DFT results

wurtzite CdTe was studied in AM05, where its mean atomic volume equals 34.9 Å³/atom. Experiment gives CdTe (F-43m) a volume of 34.01 Å³/atom (diffraction). orthorhombic NbGe (space group #63) was studied in r2SCAN, where its ε_2 at 3 eV excluding the intraband (Drude) term equals 16 and its ε_2 at 5 eV excluding the intraband (Drude) term equals 13. Within r2SCAN, orthorhombic ZrLiCsS3 (space group #63) is found to have a mean atoms-in-molecules (AIM) charge on Cs of 0.83 e, a mean atoms-in-molecules (AIM) charge on Li of 0.86 e, a mean atoms-in-molecules (AIM) charge on Zr of 2.22 e and a mean atoms-in-molecules (AIM) charge on S of -1.30 e. Within r2SCAN, hexagonal Mn3TaHf2 (space group #194) is found to have a per-atom electron population of the occupied Hf(5d) states of 3.1, a band center ε_5d − E_F of occupied Hf states of -1.80 eV, a per-atom electron population of the occupied Ta(5d) states of 4.3, a band center ε_5d − E_F of occupied Ta states of -1.87 eV, a per-atom electron population of the occupied Mn(3d) states of 5.7 and a band center ε_3d − E_F of occupied Mn states of -2.37 eV. Within mBEEF, Mg at the Si position (Mg_{Si}) in tetragonal Pt2Si (1 in 8) (remark: doubtful: it includes the strain energy of another functional's geometry) is found to have a substitution energy E_sub of 0.55 eV. Within PBEsol, rhombohedral ordered In0.75Al0.25As (space group #160) (+2.4% uniaxial strain along [11-20]) is found to have a lowest zone-center optical phonon frequency (negative if imaginary) of 35.15 cm^-1. Within r²SCAN+rVV10, orthorhombic YF3(010) with a tetragonal Zr2Ni(101) overlayer is found to have a d_min (film–substrate) of 2.17 Å and an interfacial dipole of 0.52 eV. Within r²SCAN+rVV10, rhombohedral Pb2LiCsBr6 (space group #146) is found to have a mean atomic volume of 35.3 Å³/atom. cubic ordered MgSe0.75S0.25 (space group #221) was studied in GW (G0W0 from r²SCAN), where its computed smallest direct band-gap energy E_g,dir equals 3.73 eV, its Z factor at the valence band edge equals 0.79, its quasiparticle renormalization factor Z at the CBM equals 0.82, its computed fundamental gap including spin–orbit effects equals 3.62 eV and its computed smallest direct gap including spin–orbit coupling (SOC) equals 3.62 eV. Mg2PaOsO8 (space group Cmmm) was studied in r2SCAN, where its computed band gap E_g equals 0.34 eV. Within r²SCAN+rVV10, C14H10ClN3O3S (space group P-1) is found to have an average electron effective mass of 7.20 mₑ. Within LDA, Mn5Al3 (space group Im-3m) is found to have an electronic density of states near the Fermi level (within about 0.2 eV) of 0.729 states/eV per atom, a spin polarization around the Fermi energy of 6.16 % and a highest spin moment of any atom of 3.162 μ_B. Within r2SCAN, Y on Ti's site next to Y on Ti's site in anatase TiO2 (space group I41/amd) is found to have a (0/-1) acceptor level above the valence band of 0.19 eV and a (-1/-2) double acceptor level above the valence band of 0.41 eV. tetragonal In2KBr3 (space group #139) was studied in r²SCAN+rVV10, where its electron effective mass in the ab plane equals 0.27 mₑ and its electron effective mass along [001] equals 0.77 mₑ. Within r2SCAN, CaCu2Al3 (space group Cmcm) is found to have a C44 of 67.2 GPa, a C55 of 60.7 GPa and a C66 of 50.9 GPa. monoclinic AuIrSr3 (space group #12) was studied in r2SCAN, where its Ir-site μ_spin magnitude (incl. SOC) equals 0.17 μ_B. V4C2SbS (space group P-6m2) was studied in r2SCAN, where its logarithmic derivative of the magnetic moment with respect to volume equals 7.46 and its bulk modulus equals 150 GPa. Within SevenNet-0 (machine-learned potential), monoclinic GaAgMg2SeS3 (space group #8) is found to have a Hill shear modulus of 17.18 GPa, a Hill Young's modulus E_H of 46.35 GPa, a Poisson's ratio from the Hill-averaged bulk and shear moduli of 0.349, a polycrystalline P-wave velocity of 4.577 km s⁻¹, an isotropic aggregate V_S of 2.205 km s⁻¹ and a Debye temperature derived from elastic moduli of 257.4 K. monoclinic WBaO2F4 (space group #13) was studied in r²SCAN shifted to the HSE06 gap, where its refractive index in the long-wavelength limit equals 1.69, its electronic contribution to the dielectric constant equals 2.86, its RI at 589 nm equals 1.71, its birefringence in the long-wavelength limit equals 0.043, its birefringence (λ = 589 nm) equals 0.048 and its ν_d equals 47. Within r2SCAN, trigonal YLu5O9 (space group #156) is found to have a lowest zone-center optical phonon frequency (negative if imaginary) of 49.47 cm^-1, a κ_l,avg (300 K) of 3.254 W m-1 K-1, a phonon thermal conductivity perpendicular to the c-axis at 300 K of 3.514 W m-1 K-1, a phonon thermal conductivity along the c-axis at 300 K of 2.734 W m-1 K-1 and a direction-averaged lattice contribution to the thermal conductivity at 300 K with every element isotopically pure of 3.256 W m-1 K-1. Within r²SCAN with spin–orbit coupling, holes in rhombohedral Rb6OBr4 (space group #167) (remark: The holes are so heavy that they may hop rather than move in bands, which the calculation assumes) is found to have a thermoelectric power at 300 K and a carrier density of 1e+18 cm⁻³ of 786 μV K⁻¹, a thermoelectric power at 300 K and a carrier density of 1e+19 cm⁻³ of 588 μV K⁻¹, a thermoelectric power at 300 K and a carrier density of 1e+20 cm⁻³ of 389 μV K⁻¹ and a thermoelectric power at 300 K and a carrier density of 1e+21 cm⁻³ of 190 μV K⁻¹. BeCdSi2As4 (space group I-4) (-0.75% uniaxial strain along [001]) was studied in r2SCAN, where its energy difference ΔE with respect to the unstrained lattice equals 0.308 meV atom⁻¹ and its uniaxial stress (+ tensile, − compressive) equals -0.613 GPa. the Ni(001)/LiAlO2(100) interface was studied in r²SCAN+rVV10 with HSE06 band edges, where its φ_Bn equals 2.71 eV. Within r²SCAN with spin–orbit coupling, trigonal PtMnI6 (space group #162) is found to have an orbital moment of I for c-axis magnetisation of -0.003 μ_B and an I orbital moment for magnetization along [1 −1 0] of -0.001 μ_B. Within HSE06 with spin–orbit coupling, holes in monoclinic WZnO4 (space group #13) is found to have a thermoelectric power at 900 K and a carrier density of 1e+18 cm⁻³ of 848 μV K⁻¹, a thermoelectric power at 900 K and a carrier density of 1e+19 cm⁻³ of 650 μV K⁻¹, a thermoelectric power at 900 K and a carrier density of 1e+20 cm⁻³ of 452 μV K⁻¹ and a thermoelectric power at 900 K and a carrier density of 1e+21 cm⁻³ of 254 μV K⁻¹. Within r²SCAN+U, NiV3O8 (space group P1) is found to have a bulk modulus B_0 of 149 GPa. tetragonal CdSr4O5 (space group #87) was studied in G0W0 from r²SCAN, before the exciton, where its computed fundamental gap from G0W0 without electron–hole interaction equals 4.11 eV. Within r²SCAN+U, triclinic VKHBP2O9 (space group #2) is found to have a per-atom electron population of the occupied B(2p) states of 1.1, a B 2p-band center vs. VBM (occupied states) of -8.32 eV, a per-atom electron population of the occupied P(3p) states of 1.1, a P 3p-band center vs. VBM (occupied states) of -6.93 eV, a per-atom electron population of the occupied O(2p) states of 5.0 and an O 2p-band center vs. VBM (occupied states) of -4.67 eV. Within r2SCAN, hexagonal PtCa2Ge3 (space group #191) is found to have a plasma frequency of 3.3 eV, a v_F,rms of 0.64 ×10⁶ m/s, a logarithmic moment ω_ln of the Eliashberg function of 13 meV, an α²F(ω)/ω-weighted RMS phonon energy of 17 meV, a λ⟨(ħω)²⟩ of 84 meV² and an energy below which phonons contribute 50% of the EPC constant λ of 11 meV. orthorhombic AgY2Se (space group #63) was studied in r2SCAN, where its ε_2 at 3 eV excluding the intraband (Drude) term equals 5.2 and its ε_2 at 5 eV excluding the intraband (Drude) term equals 6.5. chalcopyrite AgAlS2 (space group I-42d) was studied in r2SCAN, where its computed widest DOS gap near the Fermi level E_F equals 2.506 eV and its computed HOMO-LUMO gap equals 2.506 eV. When it is measured, the band gap is 3.19 eV (single crystal, 300 K, thermoreflectance). the cubic AlMoFe2(311) surface (space group #225) was studied in r2SCAN, where its γ_surf equals 2.66 J m⁻².